Calculated properties

Calculations on MoS3Se11V6 (space group R3, No. 146) with r²SCAN+D4 (remark: the magnetic order is undecided) yield a magnetization M of 0.00 μB per atom.
Calculations on NiO6Pt3 (space group Cmmm, No. 65) with DFT-HSE06 yield a calculated energy gap of 1.11 eV.
Calculations on CaGa2O4 (space group Pna2_1, No. 33) (for T = 600 K) with DFT-r2SCAN yield a cutoff frequency for 50% of the phonon heat transport in 100 nm grains of 49 1/cm and a cutoff frequency for 90% of the phonon heat transport in 100 nm grains of 204 1/cm.
Calculations on a Zn_i center in As2CaZn2 (space group P-3m1, No. 164) with r²SCAN with HSE06 band edges (remark: further charges may be stable) yield a charge-state transition level (2+/1+) referenced to the VBM of 0.20 eV, a charge-state transition level (2+/1+) under the CBM of 1.09 eV, a charge-state transition level (1+/0) referenced to the VBM of 0.52 eV and a donor ionization energy (1+/0) of 0.77 eV.
With DFT-r2SCAN, we obtain for Hg2INaO2 (space group P6_222, No. 180) (remark: signs depend on the cell's orientation) an ionic Pockels coefficient r41 of -0.02 pm/V.
Calculations on amorphous W59Mo31B10 with DFT-r2SCAN (remark: a learned potential made the glass; some cells are partly ordered) yield a harmonic heat capacity at 500 K of 0.173 kJ/(kg K) and a harmonic heat capacity at 600 K of 0.175 kJ/(kg K).
With PBEsol+DMFT, we obtain for Br5ClCrCs2 (space group I4mm, No. 107) (biaxially strained by +2.4% in the (001) plane) a largest long-lived d-shell local moment in the paramagnetic state of 3.124 μ_B and a largest instantaneous d-shell magnetic moment of 3.361 μ_B.
With DFT-PBEsol, we obtain for MnFe2Si (space group Fm-3m) (-1% biaxial strain in the (001) plane) an orbital magnetic moment μ_L of the most magnetic species of 0.012 μ_B, an E(ε) − E(0) of 0.273 meV atom⁻¹ and an average in-plane normal stress (+ tensile, − compressive) of -1.028 GPa.
With DFT-r2SCAN, we obtain for Ca3(BH4)3(BO3) (space group Cmc21) (remark: signs depend on the cell's orientation) a piezoelectric charge constant (d15) of -5.9 pC/N, a piezoelectric charge constant (d24) of 7.4 pC/N, a piezoelectric charge constant (d31) of 0.6 pC/N, a piezoelectric charge constant (d32) of 1.9 pC/N and a piezoelectric charge constant (d33) of -1.4 pC/N.
Calculations on SrCd4Ge3 (space group P4/mmm) with DFT (LDA) yield a density of states within about 0.2 eV of the Fermi energy of 0.235 states/eV per atom.
Calculations on PdSbAs (space group P213) with DFT-r2SCAN yield a mean Pd Bader volume of 18.5 Å3, a mean Sb Bader volume of 22.8 Å3 and a mean As Bader volume of 20.7 Å3.
Calculations on CH3O4PZn (space group R-3) with r²SCAN+rVV10 yield a zinc 3d occupation number per atom of 10, a centre of gravity of the occupied Zn 3d states with respect to the top of the valence band of -3.81 eV, a hydrogen 1s occupation number per atom of 0.6, a centre of gravity of the occupied H 1s states with respect to the top of the valence band of -5.71 eV, a carbon 2p occupation number per atom of 3.0 and a centre of gravity of the occupied C 2p states with respect to the top of the valence band of -4.74 eV.
Calculations on Co3B7O13Br (space group F222) with r²SCAN+U (remark: has imaginary modes) yield a phonon ω_min (imaginary modes negative) of -40 1/cm, a frequency of the highest phonon mode of 1284 1/cm and a frequency of the highest longitudinal optical (LO) mode at the Γ point of 1254 1/cm.
Calculations on BiSbSc4Te2 (space group P2/m, No. 10) with r²SCAN+rVV10 yield a maximum ρλ over the transport axes of 18.4 ×10⁻¹⁶ Ω m².
Calculations on SrAu8Bi3 (space group P3m1) with DFT-r2SCAN yield a plasma frequency of 3.07 eV, a r.m.s. Fermi speed of 6.37 ×10⁵ m/s, a ρλ of 34.5 ×10⁻¹⁶ Ω m², a lowest free-carrier plasma energy of 2.60 eV, a Drude plasma energy (maximum over directions) of 3.28 eV and a ρλ along the most favorable axis of 30.2 ×10⁻¹⁶ Ω m².
With r²SCAN+U, we obtain for LiMo2O4 (space group Imma, No. 74) a site magnetic moment (max.) of 1.69 μ_B, a magnetization of 0.00 T and an energy gain of the FM state over the most stable alternative spin configuration of -104 meV per magnetic atom.
Experimentally, GdO4V (I41/amd) has a thermal conductivity of 9.9 W/(m K) (zircon, single crystal, along a, 300 K, undoped). With Boltzmann equation in the hybrid HSE06, we obtain for zircon-type GdO4V (remark: without scattering by spins) a κ_lat anisotropy (most conductive over least conductive direction) at T = 300 K in HSE06 of 1.26, a phonon thermal conductivity κ_ph at 300 K in the direction of poorest heat conduction, calculated with HSE06 of 7.07 W/m·K and an orientationally averaged κ_ph at T = 300 K from the BTE with HSE06 force constants of 7.70 W/m·K.
With DFT-r2SCAN, we obtain for Mg4N4Zr (space group P-1, No. 2) a rigidity modulus of 56.8 GPa, an elastic modulus (E) of 146 GPa, a Poisson's ratio of 0.29, a density of 3.53 g/cc, a hydrostatic bulk modulus of 113 GPa and a universal elastic anisotropy (A_U) of 1.7.
Calculations on Cu3La2Zn2 (space group C2/m, No. 12) with DFT-r2SCAN yield an optical reflectivity R at 450 nm of 54 %, an optical reflectivity R at 550 nm of 60 %, an optical reflectivity R at 633 nm of 63 % and an optical reflectivity R at 650 nm of 63 %.
Calculations on K2RaSnTe4 (space group I-42m, No. 121) with r²SCAN+rVV10 yield a convex hull distance ΔE_hull of 0.0 meV atom⁻¹, a cohesive energy of 3.26 eV/atom, a density of 5.13 g/cc and an E_form (SOC) of -1.129 eV/atom.
With DFT-r2SCAN, we obtain for Co2Pt (space group C2/m, No. 12) a mean Co Bader volume of 10.3 Å3 and a mean Pt Bader volume of 16.8 Å3.
With DFT-r2SCAN, we obtain for CaGa4Ni6 (space group P-6m2, No. 187) a N(E_F) of 0.46 per eV per atom.
Calculations on RuTiV2 (space group F-43m, No. 216) (at p = 6 GPa) with DFT-r2SCAN yield a cell volume per atom of 13.4 A^3/atom.
Calculations on Cu3MgNi2 (space group P6/mmm, No. 191) with DFT-r2SCAN yield a compression modulus of 137 GPa.
Calculations on K3La2PmTe6 (space group C2/m) with r²SCAN+rVV10 shifted to the HSE06 gap (remark: 4f levels left out) yield a calculated offset of the absorption onset above the band gap of 0.63 eV, a photon energy at which the direct absorption coefficient reaches 10 μm⁻¹ of 2.85 eV, a 589 nm absorption coefficient due to k-conserving transitions of 0.00 per μm and an ideal solar cell efficiency for a 0.5 μm thick absorber with direct absorption only of 6.3 %.
Calculations on CuP2O6 (space group C2/c) with DFT-HSE06 yield a calculated energy gap of 4.61 eV.
Calculations on BeCl4Cs2 (space group Pnma, No. 62) with r²SCAN+rVV10 yield a formation energy from the elements of -2.19 eV/atom.
Calculations on SrCaPd4Sn2 (space group P-6m2) with DFT-r2SCAN yield a real part ε_1 of the complex permittivity for 633 nm light of -2.5 and an imaginary part of the dielectric constant at a wavelength of 633 nm of 4.9.
Calculations on FeNb14Pt (space group P4/mmm, No. 123) with DFT-r2SCAN yield a η_Q(Fe) of 0.00.
As measured, H2Ti (Fm-3m) has a formation enthalpy of -144.4 kJ/mol (powder, experimental value quoted from a compilation). With revPBE, we obtain for cubic H2Ti a formation energy from the elements of -0.40 eV/atom.
Calculations on ClPZn2 (space group Pna2_1, No. 33) with DFT-HSE06 yield a calculated energy gap of 2.99 eV.
With r²SCAN+SOC, we obtain for Ag3La4Sn(100) surface (space group I4/mmm, No. 139) (8.1 Å thick) a calculated energy gap of 0.00 eV.